Calculated properties

| Compound | Space group | Theory | Remark | Formation energy from the elements [eV per atom] | experiment |
|---|---|---|---|---|---|
| half-Heusler HfPdSn | F-43m | BEEF-vdW | - | -0.60 | - |
| Ga2AlSb3 | #21 | rSCAN | doubtful: it includes the strain energy of another functional's geometry | -0.25 | - |
| Eu3Fe5O12 | Ia-3d | B3LYP | - | -2.38 | - |
| PrNi4B | #191 | DFT-r2SCAN | - | -0.37 | - |
| Sr3W2O9 | #166 | WC | doubtful: it includes the strain energy of another functional's geometry | -2.74 | - |
| Na2Sb(SO4)F3 | #64 | DFT-r2SCAN | - | -2.18 | - |
| SnGeSiC7 | Cm | PET-MAD-S 1.6 (machine-learned potential) | - | 0.73 | - |
| GdAg16Cd7InSn7Te16Se16 | #35 | r2SCAN+rVV10 | - | -0.34 | - |
| MgGa6 | #123 | DFT-r2SCAN | - | 0.04 | - |
| ordered Si0.5Ge0.5C | #31 | RPA@r2SCAN | - | 0.08 | - |
| wolframite-type MgMoO4 | P2/c | r2SCAN0 | - | -2.43 | MgMoO4 (C2/m): formation enthalpy = -1400 kJ/mol (298 K, Kubaschewski's thermochemical tables) |
| CrIr2Pd | #166 | DFT-HSE06 | doubtful: it includes the strain energy of another functional's geometry | 0.20 | - |
| Ca5ScAg6 | Cmmm | DFT-r2SCAN | - | -0.26 | - |
| KSrNb2O6 | #123 | r2SCAN+rVV10 | - | -3.04 | - |
| LiBaPu2N4 | #63 | DFT-r2SCAN | - | -1.20 | - |
| MgCd5Se2Te4 | #156 | PET-OMat-S (machine-learned potential) | - | -0.57 | - |
| K4IBrCl2F4 | #38 | DFT-HSE06 | - | -1.90 | - |
| Ta4InC2P | #187 | DFT-PBEsol | - | -0.66 | - |
| Cu2TaIr3S8 | #121 | DFT-HSE06 | - | -0.73 | - |
| BaSc2F8 | #5 | DFT-r2SCAN | - | -4.24 | - |
| C11H11BrN2O2 | P21 | r2SCAN+rVV10 | - | -0.18 | - |
| Li2CaP2 | I4/mmm | LAK | - | -0.91 | - |
| Rb3PaU3Se8 | #166 | r2SCAN+rVV10 | - | -1.62 | - |
| Sc2SnSe4 | #12 | r2SCAN+rVV10 | - | -1.48 | - |